DFT results

With r2SCAN, we obtain for SrHgTl (P6_3mc, No. 186) a magnetization M of 0.00 μB/atom.
Calculations on TaNbC2 (P-6m2, No. 187) with PET-OMAD-S (machine-learned potential) yield an atomic volume of 11.3 Å3/atom.
Calculations on Al2VO4(PO4) (P1) with PBEsol yield a high-frequency dielectric constant of 2.65, a minimum optical phonon frequency at q = 0 of 58 cm⁻¹ and a highest phonon frequency at Γ with the non-analytical term correction of 1211 cm⁻¹.
Calculations on CaZn2As2 (P-3m1, No. 164) with r2SCAN+rVV10 yield a heat of formation of -0.80 eV per atom.
Calculations on delafossite copper indium oxide (R-3m, No. 166) with WC yield a CBM effective mass of 0.46 mₑ.
With PBE+D3(BJ), we obtain for a 2D slab of HfZrSnSe6 (P312, No. 149) (1-layer-thick film) a cleavage energy of 0.39 J/m2.
Calculations on Li2FeAuAs2 (P-4m2, No. 115) with r2SCAN yield a max. atomic moment of 3.32 μB, a magnetisation μ_0M of 0.00 T and an energy change from FM to the most stable non-FM ordering of -334 meV per magnetic atom.
Calculations on the point defect Sc_{i}[0] in ScInGa2O6 (P-3m1, No. 164) (periodic cell with 30 atoms) with PBE (remark: doubtful) yield a net magnetic moment of the simulation cell (spin only) of 0.128 μB and a max. atomic spin moment m_s of 0.028 μB.
Calculations on ZrBrCl2 (Cmcm) with optB86b-vdW yield a magnetization M of 0.00 μB/atom.
With r2SCAN, we obtain for LiFe2F6 (P42/mnm) a mass density of 3.92 g cm⁻³, an energy above the convex hull of competing phases of -24 meV/atom and an atomization energy per atom of 4.51 eV per atom.
With r2SCAN, we obtain for Be15Al2Si2C11 (P3m1, No. 156) a heat of formation of -0.25 eV per atom.
Calculations on YZn (R-3m) with PBEsol yield a K_0 of 66 GPa. Experiment gives YZn (Pm-3m) a bulk modulus of 64.2 GPa (single crystal, from single-crystal elastic constants).